Within PET-OMAD-S (machine-learned potential), YZnPb [F-43m] is found to have a volume of 24.6 Å³ per atom. tetragonal silver copper fluoride (AgCuF₃) [I4/mcm] was studied in DFT-r2SCAN, where its volume equals 12.1 Å³ per atom. Within DFT-PBE, orthorhombic lanthanum vanadium oxide (La₃V₄O₁₂) [Pmm2] is found to have a volume of 12.0 Å³ per atom. Within DFT-PBEsol, HfTi2NbN4 [P-6m2] is found to have a volume of 10.1 Å³ per atom. Within DFT-PBE, CaAl2Si2-type BaMg₂As₂ [P3̄m1] (remark: doubtful: the cell isn't fully relaxed) is found to have a volume of 27.5 Å³ per atom. Within r2SCAN+rVV10, orthorhombic potassium bismuth hafnium sulfide (KBiHfS₄) [Pmma] is found to have a volume of 28.4 Å³ per atom. Within DFT-PBEsol, C15 HfNi₂ [Fd3̄m] is found to have a volume of 13.2 Å³ per atom. In experiments on HfNi2 (Fd-3m), the volume is 13.72 Å³/atom (diffraction). Within DFT (LDA), tetragonal GaB₂N₂P [I4̄m2] (+3.6% biaxial strain in the (001) plane) is found to have a volume of 9.8 Å³ per atom. Within rev-vdW-DF2, tetragonal BiCdO₂I [P4mm] is found to have a volume of 23.2 Å³ per atom. tetragonal Ce-Ru-Cu compound CeRuCu [P4/nmm] was studied in DFT-r2SCAN, where its volume equals 17.7 Å³ per atom. Within r2SCAN+rVV10, ZrSe3 [P21/m] is found to have a volume of 24.1 Å³ per atom. In the lab, it shows a volume of 23.89 Å³/atom (diffraction). Within DFT-r2SCAN, tetragonal cesium calcium bromide (Cs₂CaBr₄) [I4/mmm] is found to have a volume of 41.6 Å³ per atom. Within DFT-r2SCAN, zinc-blende GaAs [F-43m] is found to have a volume of 22.9 Å³ per atom. In the lab, it shows a volume of 22.59 Å³/atom (diffraction). Within DFT-r2SCAN, In2NAs [P-4m2] is found to have a volume of 21.4 Å³ per atom. Within DFT-HSE06, monoclinic YGaSb₂O₈ [P2/c] is found to have a volume of 11.5 Å³ per atom. Within DFT (LDA), trigonal Nb-Al compound NbAl [P3̄m1] is found to have a volume of 16.6 Å³ per atom. Within DFT-r2SCAN, tetragonal Mn₂Zn₄As₂Te₃ [I4̄m2] is found to have a volume of 24.7 Å³ per atom. Within DFT-r2SCAN, Mg3Pd2AuH3 [P4/mmm] is found to have a volume of 12.1 Å³ per atom. Within PET-MAD-S 1.6 (machine-learned potential), tetragonal cadmium magnesium sulfide (Cd₂MgS₃) [I4̄m2] is found to have a volume of 24.4 Å³ per atom. Within DFT-r2SCAN, Hf3Se [I-4] is found to have a volume of 20.0 Å³ per atom. akimotoite (MgSiO3) [R-3] was studied in PET-OMat-S (machine-learned potential), where its volume equals 9.1 Å³ per atom. As measured, it has a volume of 8.75 Å³/atom (diffraction). trigonal titanium niobium carbide (TiNbC₂) [P3̄m1] was studied in DFT-r2SCAN, where its volume equals 11.3 Å³ per atom. cubic Li-Ti-Pd-Al compound LiTiPdAl [F4̄3m] was studied in r2SCAN+rVV10, where its volume equals 14.2 Å³ per atom. tetragonal yttrium nickel phosphide (YNi₂P₂) [P4/nmm] was studied in DFT-PBEsol, where its volume equals 13.9 Å³ per atom. Within DFT-r2SCAN, orthorhombic zirconium vanadium beryllium silicide (Zr₃VBe₃Si₃) [Amm2] is found to have a volume of 14.6 Å³ per atom. Y2CdGe2 [P4/mbm] was studied in DFT-r2SCAN, where its volume equals 22.4 Å³ per atom. Within DFT-r2SCAN, trigonal Ca-Mg-Mn-Bi compound CaMgMnBi₂ [P3̄m1] is found to have a volume of 29.2 Å³ per atom. AlB2P3 [Imm2] was studied in DFT-PBEsol, where its volume equals 14.1 Å³ per atom. hexagonal NbP₂ (niobium diphosphide) [P6/mmm] was studied in DFT-PBEsol, where its volume equals 14.4 Å³ per atom. Within DFT-r2SCAN, ThNiC2 [Amm2] is found to have a volume of 13.4 Å³ per atom. Within DFT-r2SCAN, orthorhombic Mn₂SbN₃ [Cmc2₁] is found to have a volume of 13.6 Å³ per atom. PrHoO2Te [I4mm] was studied in DFT-r2SCAN, where its volume equals 20.3 Å³ per atom.